First-principles data

When Mn2Rh2S5 (#29) is calculated with r2SCAN+rVV10, the net magnetization is 0.00 μ_B/atom.
When BiCrSe2 (#166) is calculated with r2SCAN+rVV10, the net magnetization is 0.00 μ_B/atom.
We ran DFT (r2SCAN) on Re4FeAlB2 (P-6m2) and found that its net magnetization is 0.00 μ_B/atom.
When RbCuTe3 (#14) is calculated with DFT (r2SCAN), the net magnetization is 0.00 μ_B/atom.
We ran r2SCAN+rVV10 on Cu3BeTe4 (I-42m) and found that its net magnetization is 0.00 μ_B/atom.
When BeMnAlBO6 (#14) is calculated with hybrid DFT (HSE06), the net magnetization is 0.00 μ_B/atom.
When PdF2-type nickel(II) fluoride is calculated with r2SCAN+U, the net magnetization is 0.00 μ_B/atom.
We ran DFT (r2SCAN) on CsSiNH4F14 (#1) and found that its net magnetization is 0.00 μ_B/atom.
We ran DFT (r2SCAN) on NaEuAg2In4 (Amm2) and found that its net magnetization is 0.89 μ_B/atom.
We ran LDA+U+SOC on SrEuAu4Sn4 (P4mm) and found that its net magnetization is 0.70 μ_B/atom.
When La2CrAl3 (R-3m) is calculated with DFT (r2SCAN), the net magnetization is 0.00 μ_B/atom.
We ran DFT (r2SCAN) on LiMnGa2O4(OH)6 (P31m) and found that its net magnetization is 0.00 μ_B/atom.
When EuCd2P2 (#164) is calculated with r2SCAN+D4, the net magnetization is 1.40 μ_B/atom. When it is measured, the saturation moment per atom is 1.38 μB (trigonal CaAl2Si2-type, 1.8 K, magnetometry).
We ran DFT (r2SCAN) on Na2Mn2GeS6 (#12) and found that its net magnetization is 0.00 μ_B/atom.
When Mn4Fe3Ga2 (#2) is calculated with DFT (r2SCAN), the net magnetization is 0.00 μ_B/atom.
We ran vdW-DF3-opt2 on Pb3Bi2Se6 (#166) and found that its net magnetization is 0.00 μ_B/atom.